- Hf<sub>3</sub>ZnO (Cmcm, #63): r2SCAN density 12.67 g/cm³, energy above competing phases 40 meV/atom, cohesive energy 5.91 eV/atom, states at Fermi level 0.51 per eV per atom
- GePbSi<sub>3</sub>C<sub>4</sub>Sn (P1, #1): PBEsol bulk modulus 141 GPa
- Cd0.25Zn0.75O/Cd0.125Zn0.875O on Cd0.25Zn0.75O(10−10): HSE06 with spin–orbit coupling (remark: this method failed a lab check: barrier for holes) hole barrier from the first layer into the second -0.019 eV
- TlBeF3 (Pnma): r2SCAN nearest neighbours (Be–F) 1.52 Å, nearest neighbours (Tl–F) 2.73 Å
- AgPdO<sub>3</sub> (Cmmm, #65): r2SCAN log moment slope with log volume 2.26, hydrostatic bulk modulus 176 GPa
- Ag<sub>2</sub>Bi (Fd-3m, #227): r2SCAN volume 21.7 Å³/atom
- ordered Sr<sub>0.5</sub>Ca<sub>0.5</sub>Ga<sub>2</sub>O<sub>4</sub> (Imm2, #44): r2SCAN refractive indices for light polarised (along a) 1.775, refractive indices for light polarised (along b) 1.828, refractive indices for light polarised (along c) 1.822
- AgCuNi<sub>2</sub>F<sub>8</sub> (Cmmm, #65): r²SCAN+U mean Bader charge (Ag) 1.27 e, mean Bader charge (Cu) 1.48 e, mean Bader charge (Ni) 1.52 e, mean Bader charge (F) -0.72 e
- VWPt4 (P4/mmm): r2SCAN states at Fermi level with spin-orbit coupling 0.65 per eV per atom, cohesive energy with spin-orbit coupling 5.90 eV/atom
- Zr<sub>2</sub>Rh<sub>4</sub>FeNi (Cmmm, #65): PBEsol volume 14.5 Å³/atom
- RuPt<sub>3</sub>Ni<sub>2</sub> (P3m1, #156), fixed RuCo<sub>3</sub>Ni<sub>2</sub> cell: PET-OMat-S (machine-learned potential) (remark: without LO-TO splitting) top optical phonon 416 cm-1
- CaAg<sub>2</sub> (Imma, #74): r2SCAN resistivity rise at 300 K 0.35 % per K, resistivity at 77 K 1.6 μΩ cm, resistivity of 8nm wire along best of three axes at 300 K 17 μΩ cm, current weighted mean free path at 300 K 20 nm, Drude lifetime at 300 K 23 fs, electronic thermal conductivity by Wiedemann Franz at 300 K 95 W/(m K)
- Sr(BrO3)2·H2O (C2/c): r2SCAN electron mass (at 8° from c) 0.73 m_e, electron mass (at 8° from the normal to the bc plane) 1.3 m_e, electron mass (along b) 16 m_e
- Cs2Pt3S4 (Fmmm): r²SCAN with spin–orbit coupling undoped conductivity over relaxation time (900 K) 0.00020 ×10¹⁸ per Ω m s
- Zr<sub>11</sub>Os<sub>4</sub> (Fm-3m, #225): r2SCAN elastic constant (C11) 203 GPa, elastic constant (C12) 113 GPa, elastic constant (C44) 40.8 GPa
- V<sub>2</sub>CoNi (P4/mmm, #123): r2SCAN elastic constant (C11) 257 GPa, elastic constant (C12) 203 GPa, elastic constant (C13) 160 GPa, elastic constant (C33) 362 GPa, elastic constant (C44) 135 GPa, elastic constant (C66) 121 GPa
- Zr<sub>3</sub>SnO (Pm-3m, #221): r2SCAN lowest optical phonon at the zone centre (negative if imaginary) 54.57 cm⁻¹
- La2Pm3PuN6 (C2/m): r2SCAN sizes of spin moments without 4f moments (with spin-orbit coupling, Pu) 3.82 μB
- KNa<sub>3</sub>TiO<sub>4</sub> (P-1, #2): r2SCAN energy above hull 5 meV/atom, cohesive energy 4.54 eV/atom, density 2.59 g/cm³
- HgCr<sub>2</sub>O<sub>4</sub> (Fd-3m, #227): r2SCAN largest spin moment on one atom 2.919 μB; vs measured: ordered moment 1.74 μB (for Cr, assuming a single magnetic phase, at a low temperature, by neutron diffraction, on a polycrystal)
- ordered Sn<sub>0.8</sub>Ge<sub>0.2</sub>S (I4, #79): r2SCAN (remark: has imaginary modes) most imaginary phonon frequency -106 cm-1, highest phonon frequency 256 cm-1, highest longitudinal phonon frequency at gamma 246 cm-1
- Sr<sub>2</sub>Pt<sub>3</sub>AgAl<sub>4</sub> (P-4m2, #115): r2SCAN bulk modulus 97 GPa
- crystalline Ta<sub>3</sub>Os/a-HfSiO<sub>4</sub> stack, with 4.5 O/nm² at the interface: r²SCAN with HSE06 band edges (remark: a learned potential made the glass; doubtful) hole barrier 4.319 eV
- Sr<sub>2</sub>Fe<sub>2</sub>O<sub>5</sub> (Fmmm, #69): HSE06 computed least direct gap 3.29 eV; vs measured: Sr2Fe2O5 (Ima2): band gap 2.0 eV (film, optical transmission edge)
- C<sub>20</sub>H<sub>20</sub>F<sub>6</sub>PS<sub>12</sub> (P1, #1): r²SCAN+rVV10 unscreened plasma energy of free electrons 0.68 eV, least unscreened plasma energy over polarisations 0.03 eV, lowest plasmon 0.59 eV, interband onset 2.77 eV, width of clear window above plasmon 2.17 eV, sunlight absorbed by an opaque piece 87 %
- MgCr<sub>5</sub>S<sub>8</sub> (I-4m2, #119): r2SCAN mean on site force constant (Mg) 116 N/m, mean on site force constant (Cr) 175 N/m, mean on site force constant (S) 147 N/m
- Sr2LaMg9 (R-3m): r2SCAN reflectance (450 nm) 61 %, reflectance (550 nm) 58 %, reflectance (633 nm) 67 %, reflectance (650 nm) 68 %
- ordered BaMg<sub>2</sub>In<sub>1.5</sub>Ga<sub>0.5</sub> (P-4m2, #115): r2SCAN electrons per atom (filled shells, Ba 5p) 6.0, band centre from the Fermi level (filled shells, Ba 5p) -13.71 eV, electrons per atom (filled shells, In 5s) 1.6, band centre from the Fermi level (filled shells, In 5s) -5.29 eV, electrons per atom (filled shells, In 5p) 3.3, band centre from the Fermi level (filled shells, In 5p) -1.40 eV
- BiFeSbO6 (P312): r2SCAN mean spins with what they induce (Fe) 4.03 μB
- Hf<sub>3</sub>Co<sub>8</sub>Pd (R3m, #160): r2SCAN (remark: metallic, and in good metals electrons carry most of the heat) bulk over shear modulus 3.07, longitudinal sound speed 4.75 km/s, transverse sound speed 2.26 km/s, mean sound speed 2.54 km/s, Debye temperature 320 K, minimum lattice thermal conductivity 0.92 W/(m K)
- Cr<sub>5</sub>ZnN<sub>2</sub> (C2/m, #12): r2SCAN bulk modulus 130 GPa
- TlSe-type TlInS<sub>2</sub>, temperature: 600, bands: hse06, carriers: holes, doping: 19: AMSET without the carriers' screening of phonons (r²SCAN's bands fitted to HSE06's, with spin-orbit coupling) mobility of holes at 600 K by AMSET 7 cm²/(V s), mobility of holes at 600 K by AMSET along the second-best axis 10 cm²/(V s), share of polar phonons in the pure crystal's scattering of holes at 600 K 97 %, rate at which polar phonons scatter holes in the pure crystal at 600 K 421.2 per ps, mobility with 10¹⁹ holes per cm³ at 600 K by AMSET 7 cm²/(V s), conductivity with 10¹⁹ holes per cm³ at 600 K by AMSET 12 S/cm